Calculated properties

* MgSe<sub>3</sub>Zn<sub>2</sub> in Cc, zinc on the selenium site (ZnSe), Wyckoff position 4a (0.37, 0.24, 0.63): r2SCAN with HSE06 band edges (remark: further charges may be stable) emission width at 300 K (hole capture at charge +1) 0.44 eV
* LaFe2AsN in Cmcm: r2SCAN elastic constant (C11) 193 GPa, elastic constant (C12) 96.0 GPa, elastic constant (C13) 92.8 GPa, elastic constant (C22) 257 GPa, elastic constant (C23) 60.8 GPa, elastic constant (C33) 175 GPa
* AlDyMgPb<sub>2</sub> in P3m1: PBEsol+SOC magnetic moment 0.90 μB/atom
* α-CrPO4-type Co<sub>2</sub>FeO<sub>12</sub>P<sub>3</sub>Sr: r2SCAN+U formation energy -2.40 eV/atom
* alpha-Bi<sub>2</sub>O<sub>5</sub>Se in Aem2, lanthanum atom occupying a bismuth lattice site (LaBi), defect on 8d at 0.11, 0.09, 0.47, under the growth conditions where it forms most easily: r2SCAN+rVV10 with HSE06 band edges (remark: Its formation energy is below zero at every Fermi level, so either the crystal takes up this defect in bulk, or a competing phase that would limit it isn't listed) formation energy with Fermi level in mid gap -0.12 eV
* Cu2CoGeSe4 in Pmn21: r2SCAN electron effective mass 2.50 m_e
* Y6Rh2C in P21/c: r2SCAN states at the Fermi level per eV per atom of its element (Y 4d) 0.69, states at the Fermi level per eV per atom of its element (Rh 4d) 0.23, states at the Fermi level per eV per atom of its element (C 2p) 0.15
* Ge<sub>3</sub>Ir<sub>4</sub>NbY<sub>2</sub> in P-4m2: r2SCAN absorption of a small sphere in water (400 to 700 nm) 11 μm²/μm³, absorption of a small sphere in water (700 to 1350 nm) 5.6 μm²/μm³
* Cr<sub>2</sub>InO<sub>6</sub>Ta in R3: LDA density of states within about 0.2 eV of the Fermi level 0.386 states/eV per atom, spin polarisation near the Fermi level 70.12 %, largest spin moment on one atom 3.647 μB
* NbO<sub>4</sub>Zr in I4<sub>1</sub>md: r2SCAN volume 12.4 Å³/atom
* AcCl<sub>4</sub>Cu in I4<sub>1</sub>/a: r2SCAN+rVV10 energy above hull 52 meV/atom, cohesive energy 4.34 eV/atom, density 4.74 g/cm³, formation energy with spin-orbit coupling -2.129 eV/atom
* C15 Co<sub>2</sub>Zr in Fd-3m: PET-OMATPES (a learned potential that was trained on r2SCAN), at its own relaxed structure and not DFT's formation energy -0.23 eV/atom [experiment: formation enthalpy -107 kJ/mol, or -0.371 eV/atom (298 K, direct synthesis calorimetry)]